Y4SiPSe2 [P2/m, No. 10] was studied in r²SCAN, where its elastic constant (C46) equals 17.5 GPa.
Within r2SCAN+rVV10 shifted to the HSE06 gap, Ba2CdAsP [Cmc21] is found to have a calculated onset above band gap of 0.28 eV, an onset of direct absorption at 10 per μm of 2.20 eV, a direct absorption at 589 nm of 8.0 per μm and an efficiency of an ideal solar cell 0.5 μm thick by direct absorption of 25.8 %.
Within r²SCAN, V9W4 [R-3m] is found to have a formation energy of -0.02 eV/atom.
TbRhSi3 [I4mm, No. 107] was studied in r²SCAN, where its mean Bader charge (Tb) equals 1.64 e, its mean Bader charge (Rh) equals -1.74 e and its mean Bader charge (Si) equals 0.03 e.
Within r2SCAN with hybrid band edges, a-Hf2Y2O7 on 4H-SiC (remark: a learned potential made the glass) is found to have a hole barrier of 2.525 eV.
Within r2SCAN+rVV10, NaMoAsS [Pm] is found to have a density of 5.20 g/cm³ and a cohesive energy of 4.06 eV/atom.
Within r²SCAN, CoTi2S4 (001) [C2/m, No. 12] (S-terminated, with Ti beneath) is found to have a moment within spheres of topmost atoms (Co) of 1.79 μB.
SnBi2Se [P21/m] was studied in r2SCAN+rVV10, where its mean Bader charge (Sn) equals 0.84 e, its mean Bader charge (Bi) equals 0.03 e and its mean Bader charge (Se) equals -0.89 e.
perovskite TlCrO3 was studied in r2SCAN+U, where its elastic constant (C11) equals 335 GPa, its elastic constant (C12) equals 118 GPa, its elastic constant (C13) equals 156 GPa, its elastic constant (C22) equals 298 GPa, its elastic constant (C23) equals 131 GPa and its elastic constant (C33) equals 329 GPa.
Within r2SCAN+rVV10, C5H14N2O7Se2V [P21] is found to have a field gradient Vzz (V) of 7.28 ×10²¹ V/m², a field gradient's asymmetry (V) of 0.06, a quadrupole coupling size (V) of 9.15 MHz and a highest NQR line (V) of 1.96 MHz.
Within PBEsol, Ag3Cu4 [I4/mmm] is found to have a formation energy of 0.05 eV/atom.
Within r²SCAN, Ti5VGa3 [P63/mcm, No. 193] is found to have a mean Bader basin volume (Ti) of 12.5 Å³, a mean Bader basin volume (V) of 14.4 Å³ and a mean Bader basin volume (Ga) of 21.8 Å³.
CuHPO3·2H2O [P21/c, No. 14] was studied in r2SCAN+rVV10 shifted to the HSE06 gap, where its refractive index at long wavelengths equals 1.62, its electronic permittivity equals 2.62, its refractive index at 589 nm equals 1.64, its birefringence at long wavelengths equals 0.058, its birefringence at 589 nm equals 0.069 and its Abbe number equals 46.
GeH2I2 [C2/m, No. 12] was studied in HSE06, where its calculated least direct gap equals 3.16 eV, its calculated band gap with spin-orbit coupling equals 2.64 eV and its calculated least direct gap with spin-orbit coupling equals 2.95 eV.
Within r²SCAN, Li6Eu2P5 [I4/mmm, No. 139] is found to have a site moments (Eu) of 6.70 μB.
AgMnP2O7 [P21/c, No. 14] was studied in r2SCAN+U shifted to the HSE06 gap, where its refractive index at long wavelengths equals 1.85, its electronic permittivity equals 3.42, its refractive index at 589 nm equals 1.93, its birefringence at long wavelengths equals 0.087, its birefringence at 589 nm equals 0.116 and its Abbe number equals 8.9.
Within r2SCAN shifted to the HSE06 gap, CdRuO4 [P2/c, No. 13] is found to have a calculated onset above band gap of 0.13 eV, an onset of direct absorption at 10 per μm of 1.35 eV, a direct absorption at 589 nm of 36 per μm and an efficiency of an ideal solar cell 0.5 μm thick by direct absorption of 29.3 %.
Within PET-MAD-S 1.6 (machine-learned potential), HfIrCu [Cmcm, No. 63] (-0.75% (010) biaxial strain) is found to have an energy relative to the unstrained cell of 1.701 meV/atom and a mean in-plane stress, positive in tension of -2.186 GPa.
Ca3Cr3N5 [P-1, No. 2] was studied in r²SCAN, where its bulk over shear modulus equals 2.61, its longitudinal sound speed equals 6.62 km/s, its transverse sound speed equals 3.33 km/s, its mean sound speed equals 3.74 km/s, its Debye temperature equals 469 K and its minimum lattice thermal conductivity equals 1.3 W/(m K).
HfWSeTe3 [Pm, No. 6] was studied in r2SCAN+rVV10, where its volume equals 26.4 Å³/atom.
Within HSE06 with r2SCAN's spin-orbit shift, a vertical ZrNI/WSe2 heterostructure of monolayers is found to have a calculated lower sheet's gap of 1.72 eV and a calculated upper sheet's gap of 1.17 eV.
Ba2NiZn [R3m, No. 160] was studied in r2SCAN+DMFT at 600 K with a fixed double counting, paramagnetic, where its paramagnet's gap by DMFT equals 0.0 eV, its mass enhancement by DMFT equals 1.04, its electronic heat capacity coefficient γ by DMFT, per formula unit equals 5.4 mJ/(mol K²), its largest instantaneous local moment along one axis by DMFT equals 0.82 μB and its paramagnet's largest lasting local moment along one axis by DMFT equals 0.02 μB.
Interstitial S in Hg2ZnS3 [Cmc21] was studied in r2SCAN with HSE06 band edges, where its transition level above valence band (+2/+1) equals 0.50 eV, its transition level below conduction band (+2/+1) equals 0.76 eV, its transition level above valence band (+1/0) equals 0.51 eV and its transition level below conduction band (+1/0) equals 0.75 eV.
Within r²SCAN, Nb2Rh4Zn3 [C2/m, No. 12] is found to have a states at the Fermi level of 0.38 per eV per atom.
Within derived from DFT (r2SCAN), Tl3S2 [Pm, No. 6] is found to have a band gap of the r2SCAN run from which G0W0 starts of 0.25 eV.
cubic MnS(100) deposited on HfO2(010) (Pbca) was studied in r2SCAN+rVV10, where its work of separation equals 1.79 J/m², its shortest distance across equals 2.02 Å and its interface dipole equals -0.744 eV.
Within r²SCAN, Sr3AgBiO6 [R-3c, No. 167] is found to have a quadrupole coupling size (O) of 4.75 MHz and a highest NQR line (O) of 1.38 MHz.
Ag4Zn2F9 [C2/c] was studied in HSE06, where its calculated gap of one spin equals 3.51 eV.
Sr11In3Al4 (111) [Fm-3m, No. 225] (Sr-terminated, with Al beneath and, on the other side, Al-terminated, with 3 Sr beneath) was studied in r²SCAN, where its mean surface energy equals 0.48 J/m² and its mean tensile surface stress averaged over directions equals 0.6 N/m.
AgSbS2 [Pnma] (at 3 GPa) was studied in r²SCAN, where its volume equals 22.3 Å³/atom. Measurements on AgSbS2 (C2/c) at ambient pressure find a volume of 23.17 Å³/atom (diffraction).
The Sb_Nb defect in a-O-Nb (28.6 at.% Nb, balance O) (arithmetic mean over sites) was studied in HSE06 (remark: this method failed its lab check; a learned potential made the glass), where its effective correlation energy U (charge -1) equals -1.57 eV.
Rb2Au2HfS4 [C222, No. 21] was studied in PET-OMat-S (machine-learned potential) (remark: without LO-TO splitting), where its highest zone-center phonon equals 353 cm-1.